With r2SCAN + spin-orbit coupling, we obtain for Cd₂HgCs₃F₉ (P3̄m1) a r2SCAN gap with the coupling of 2.76 eV.

With r2SCAN + spin-orbit coupling, we obtain for Zn₃B₇O₁₃Cl boracite a r2SCAN gap with the coupling of 5.47 eV.

With r2SCAN + spin-orbit coupling, we obtain for SnPb₂Rb₃Cl₉ (P3̄m1) a r2SCAN gap with the coupling of 0.80 eV.

Calculations on (C₄H₆O₂N₂)(C₄H₄O₄) (P1̄) with r2SCAN + spin-orbit coupling yield a r2SCAN gap with the coupling of 2.86 eV.

With r2SCAN + spin-orbit coupling, we obtain for C₁₀H₁₄B₂CdCl₄N₂O₄ (P1̄) a r2SCAN gap with the coupling of 3.17 eV.

Calculations on Li4ScSbO6 (C2) with r2SCAN + spin-orbit coupling yield a r2SCAN gap with the coupling of 4.50 eV.

Calculations on C20H25NO5 (P1) with r2SCAN + spin-orbit coupling yield a r2SCAN gap with the coupling of 3.97 eV.

With r2SCAN + spin-orbit coupling, we obtain for C18H14N4O6Zn (P-1) a r2SCAN gap with the coupling of 1.47 eV.

With r2SCAN + spin-orbit coupling, we obtain for ordered InSb₀.₅As₀.₅ (I4̄2d) a r2SCAN gap with the coupling of 0.00 eV. Experimentally, InSb0.5As0.5 (alloy, zinc blende, F-43m) has a band gap of 0.11 eV (film, 5 K, magneto-infrared transmission).

With r2SCAN + spin-orbit coupling, we obtain for Pb₂AgLiBr₆ (R3) a r2SCAN gap with the coupling of 2.48 eV.

With r2SCAN + spin-orbit coupling, we obtain for PtK₂ (Fm3̄m) a r2SCAN gap with the coupling of 1.13 eV.

With r2SCAN + spin-orbit coupling, we obtain for Li4Ra3As4 (Immm) a r2SCAN gap with the coupling of 0.36 eV.

With r2SCAN + spin-orbit coupling, we obtain for AgBaSb (R3m) a r2SCAN gap with the coupling of 0.00 eV.

Calculations on Zn₂Rb₂AsP (P6̄m2) with r2SCAN + spin-orbit coupling yield a r2SCAN gap with the coupling of 0.79 eV.

With r2SCAN + spin-orbit coupling, we obtain for NbRb₅S₄Cl₂ (Amm2) a r2SCAN gap with the coupling of 2.85 eV.

With r2SCAN + spin-orbit coupling, we obtain for Rb3K5Cl8 (R-3m) a r2SCAN gap with the coupling of 5.74 eV.

With r2SCAN + spin-orbit coupling, we obtain for C₁₉H₁₆N₂O₄ (P1) a r2SCAN gap with the coupling of 1.97 eV.

Calculations on InBa₄SbO₈ (Cmmm) with r2SCAN + spin-orbit coupling yield a r2SCAN gap with the coupling of 3.36 eV.

Calculations on MoNbKO₆ (P3) with r2SCAN + spin-orbit coupling yield a r2SCAN gap with the coupling of 3.65 eV.

With r2SCAN + spin-orbit coupling, we obtain for C22H14N8O14 (P-1) a r2SCAN gap with the coupling of 2.12 eV.

With r2SCAN + spin-orbit coupling, we obtain for Na4Ag2BiAs (Amm2) a r2SCAN gap with the coupling of 0.70 eV.

Calculations on SrGa2(P2O7)2 (P-1) with r2SCAN + spin-orbit coupling yield a r2SCAN gap with the coupling of 5.51 eV.

Calculations on C₂₆H₂₂N₄O₄ (P1̄) with r2SCAN + spin-orbit coupling yield a r2SCAN gap with the coupling of 2.22 eV.

Calculations on C₆H₁₆BrN (P2₁) with r2SCAN + spin-orbit coupling yield a r2SCAN gap with the coupling of 5.63 eV.

With r2SCAN + spin-orbit coupling, we obtain for In2GeS4 (C2/m) a r2SCAN gap with the coupling of 0.77 eV.

With r2SCAN + spin-orbit coupling, we obtain for NbSbF₁₀ (P1̄) a r2SCAN gap with the coupling of 5.45 eV.

Calculations on AlCsSe₂ (C2/c) with r2SCAN + spin-orbit coupling yield a r2SCAN gap with the coupling of 3.52 eV.

With r2SCAN + spin-orbit coupling, we obtain for C₁₁H₈Cl₂N₂OZn (C2/c) a r2SCAN gap with the coupling of 3.01 eV.

With r2SCAN + spin-orbit coupling, we obtain for Cu₂CeK₂Se₄ (C2/m) a r2SCAN gap with the coupling of 0.14 eV.

Calculations on C₃H₉B₃Cl₉N₃Si₃ (R3c) with r2SCAN + spin-orbit coupling yield a r2SCAN gap with the coupling of 5.50 eV.

Calculations on Al₂KRbCl₈ (R3̄) with r2SCAN + spin-orbit coupling yield a r2SCAN gap with the coupling of 6.24 eV.

Calculations on Ag₂TeCl₆ (R3̄) with r2SCAN + spin-orbit coupling yield a r2SCAN gap with the coupling of 2.43 eV.